Calculated properties

## MgAg2GeS4 (I-4)
DFT (r2SCAN) results
lowest optical phonon at the zone centre (negative if imaginary): 29.51 cm⁻¹
mean linear thermal expansion coefficient at 300 K: 5.648 10⁻⁶/K
mean Grüneisen parameter at 300 K: 0.615
heat capacity at constant pressure at 300 K: 181.20 J/(mol K)
entropy at 298.15 K: 270.88 J/(mol K)

## cubic titanium disulfide (TiS2) (Fd-3m)
DFT (PBEsol) results
lowest optical phonon at the zone centre (negative if imaginary): 80.36 cm⁻¹
mean linear thermal expansion coefficient at 300 K: 15.04 10⁻⁶/K
mean Grüneisen parameter at 300 K: 1.210
heat capacity at constant pressure at 300 K: 67.74 J/(mol K)
entropy at 298.15 K: 76.83 J/(mol K)
experiment: TiS2 (A (low-temperature solid), P-3m1): heat capacity 67.91 J/(mol K) (298 K); TiS2 (C6 (CdI2 type), P-3m1): linear thermal expansion coefficient 19.4 10⁻⁶/K (along c, 298 K, near-stoichiometric, slightly Ti-rich); TiS2 (P-3m1): standard entropy 18.73 cal/(mol K) (298.16 K, includes 1.38 cal/mol/K extrapolated below 54 K, low-temperature calorimetry)

## Sr3InO (Pm-3m)
DFT (PBEsol) results
lowest optical phonon at the zone centre (negative if imaginary): 83.83 cm⁻¹
mean linear thermal expansion coefficient at 300 K: 17.47 10⁻⁶/K
mean Grüneisen parameter at 300 K: 1.504
heat capacity at constant pressure at 300 K: 125.30 J/(mol K)
entropy at 298.15 K: 209.35 J/(mol K)

## RuAsSe (P21/c)
PET-OMAD-S (machine-learned potential) results
lowest optical phonon at the zone centre (negative if imaginary): 107.8 cm⁻¹
mean linear thermal expansion coefficient at 300 K: 7.057 10⁻⁶/K
mean Grüneisen parameter at 300 K: 1.370
heat capacity at constant pressure at 300 K: 69.30 J/(mol K)
entropy at 298.15 K: 82.14 J/(mol K)

## TiSi4C5 (I-4m2)
DFT (PBEsol) results
lowest optical phonon at the zone centre (negative if imaginary): 150.1 cm⁻¹
mean linear thermal expansion coefficient at 300 K: 1.746 10⁻⁶/K
mean Grüneisen parameter at 300 K: 0.481
heat capacity at constant pressure at 300 K: 147.9 J/(mol K)
entropy at 298.15 K: 111.3 J/(mol K)

## indium niobate (InNbO4) (Cmcm)
PET-OMAD-S (machine-learned potential) results
lowest optical phonon at the zone centre (negative if imaginary): 100.7 cm⁻¹
mean linear thermal expansion coefficient at 300 K: 1.125 10⁻⁶/K
mean Grüneisen parameter at 300 K: 0.098
heat capacity at constant pressure at 300 K: 115.02 J/(mol K)
entropy at 298.15 K: 126.66 J/(mol K)

## CdSnAsSb (I212121)
DFT (PBEsol) results
lowest optical phonon at the zone centre (negative if imaginary): 33.76 cm⁻¹
mean linear thermal expansion coefficient at 300 K: 4.217 10⁻⁶/K
mean Grüneisen parameter at 300 K: 0.472
heat capacity at constant pressure at 300 K: 96.36 J/(mol K)
entropy at 298.15 K: 172.48 J/(mol K)

## In3GaAl2As6 (Pmm2)
DFT (PBEsol) results
lowest optical phonon at the zone centre (negative if imaginary): 44.30 cm⁻¹
mean linear thermal expansion coefficient at 300 K: 4.527 10⁻⁶/K
mean Grüneisen parameter at 300 K: 0.564
heat capacity at constant pressure at 300 K: 278.8 J/(mol K)
entropy at 298.15 K: 416.3 J/(mol K)

## Sc4YN5 (I4/m)
PET-OMAD-S (machine-learned potential) results
lowest optical phonon at the zone centre (negative if imaginary): 208.7 cm⁻¹
mean linear thermal expansion coefficient at 300 K: 7.897 10⁻⁶/K
thermal expansion coefficient across the c axis at 300 K: 7.794 10⁻⁶/K
thermal expansion coefficient along the c axis at 300 K: 8.102 10⁻⁶/K
mean Grüneisen parameter at 300 K: 1.658
heat capacity at constant pressure at 300 K: 195.7 J/(mol K)

## MgYPdRh (F-43m)
PET-OMAD-S (machine-learned potential) results
lowest optical phonon at the zone centre (negative if imaginary): 113.8 cm⁻¹
mean linear thermal expansion coefficient at 300 K: 13.14 10⁻⁶/K
mean Grüneisen parameter at 300 K: 1.871
heat capacity at constant pressure at 300 K: 96.96 J/(mol K)
entropy at 298.15 K: 145.80 J/(mol K)

## half-Heusler TaCoSn
DFT (PBEsol) results
lowest optical phonon at the zone centre (negative if imaginary): 185.0 cm⁻¹
mean electronic relative permittivity: 21.21
mean linear thermal expansion coefficient at 300 K: 6.596 10⁻⁶/K
mean Grüneisen parameter at 300 K: 1.594
heat capacity at constant pressure at 300 K: 70.23 J/(mol K)
entropy at 298.15 K: 91.98 J/(mol K)

## In5P4As (I-4m2)
PET-OMAD-S (machine-learned potential) results
lowest optical phonon at the zone centre (negative if imaginary): 48.15 cm⁻¹
mean linear thermal expansion coefficient at 300 K: 3.328 10⁻⁶/K
mean Grüneisen parameter at 300 K: 0.429
heat capacity at constant pressure at 300 K: 229.0 J/(mol K)
entropy at 298.15 K: 342.8 J/(mol K)

## MgSiO3 (R32)
DFT (r2SCAN) results
lowest optical phonon at the zone centre (negative if imaginary): 235.7 cm⁻¹
mean linear thermal expansion coefficient at 300 K: 6.088 10⁻⁶/K
thermal expansion coefficient across the c axis at 300 K: 6.531 10⁻⁶/K
thermal expansion coefficient along the c axis at 300 K: 5.202 10⁻⁶/K
mean Grüneisen parameter at 300 K: 1.384
heat capacity at constant pressure at 300 K: 78.95 J/(mol K)
experiment: MgSiO3 (Pbca): linear thermal expansion coefficient 9.6 10⁻⁶/K (along c, 293 K, diffraction); MgSiO3 (enstatite, Pbca): Grüneisen parameter 1.23 (300 K), heat capacity 18.9 cal/(mol K) (298 K); MgSiO3 (phase not stated): linear thermal expansion coefficient 12 10⁻⁶/K; MgSiO3 (steatite): linear thermal expansion coefficient 10.77 10⁻⁶/K (298 to 1273 K)

## Mg2SSe (I-42d)
DFT (r2SCAN) results
lowest optical phonon at the zone centre (negative if imaginary): 97.45 cm⁻¹
mean linear thermal expansion coefficient at 300 K: 5.362 10⁻⁶/K
mean Grüneisen parameter at 300 K: 0.584
heat capacity at constant pressure at 300 K: 89.72 J/(mol K)
entropy at 298.15 K: 114.00 J/(mol K)

## CoAsTe (Pmn21)
PET-OMAD-S (machine-learned potential) results
lowest optical phonon at the zone centre (negative if imaginary): 108.3 cm⁻¹
mean linear thermal expansion coefficient at 300 K: 8.307 10⁻⁶/K
mean Grüneisen parameter at 300 K: 1.359
heat capacity at constant pressure at 300 K: 70.29 J/(mol K)
entropy at 298.15 K: 90.93 J/(mol K)

## Al2B4N3P3 (C222)
PET-OMAD-S (machine-learned potential) results
lowest optical phonon at the zone centre (negative if imaginary): 173.4 cm⁻¹
mean linear thermal expansion coefficient at 300 K: 4.995 10⁻⁶/K
mean Grüneisen parameter at 300 K: 1.048
heat capacity at constant pressure at 300 K: 183.2 J/(mol K)
entropy at 298.15 K: 128.5 J/(mol K)